Formula	Method	V/N [A^3/atom]	measured
olivine-type LiScSiO₄	r2SCAN+rVV10	10.6	volume 10.70 Å³/atom (diffraction)